- B2 ScAl (Pm-3m): LAK average volume per atom 19.3 A^3/atom
- trigonal Be2Li4P2Se (#164): HSE06+D3 average volume per atom 13.5 A^3/atom
- monoclinic ZrUK2S6 (#14): r2SCAN+rVV10 average volume per atom 25.2 A^3/atom
- SrNiIn3 (Pnma): r²SCAN average volume per atom 23.6 A^3/atom
- rhombohedral SnAgP (#160): SOGGA average volume per atom 26.0 A^3/atom
- Co1.5Cr0.5B (I4/mcm), random alloy: r²SCAN average volume per atom 8.8 A^3/atom
- monoclinic Ag5LaBa2S6 (#12): r²SCAN average volume per atom 24.0 A^3/atom; vs lab value: volume = 23.47 Å³/atom (diffraction)
- monoclinic Mo8O21 (#5): HSE06 average volume per atom 14.9 A^3/atom
- cubic LiBC4N4 (#215): r²SCAN average volume per atom 16.5 A^3/atom
- CaGa2 (Imma): r²SCAN average volume per atom 20.9 A^3/atom
- triclinic C20H24As2Cl2O4S4 (#2): r2SCAN+rVV10 average volume per atom 11.0 A^3/atom
- cubic AlAgCuTa (#216): MACE-MPA-0 (machine-learned potential) average volume per atom 15.4 A^3/atom
- tetragonal V5Zr4 (#139), spin-paired calculation: PBEsol average volume per atom 16.9 A^3/atom
- monoclinic K3AsF6 (#14): r²SCAN average volume per atom 17.5 A^3/atom
- hexagonal InBa3Cl3F6 (#176): r²SCAN average volume per atom 20.4 A^3/atom; vs lab value: volume = 20.28 Å³/atom (293 K, diffraction)
- monoclinic Gd2SeCl4 (#15): r²SCAN average volume per atom 25.0 A^3/atom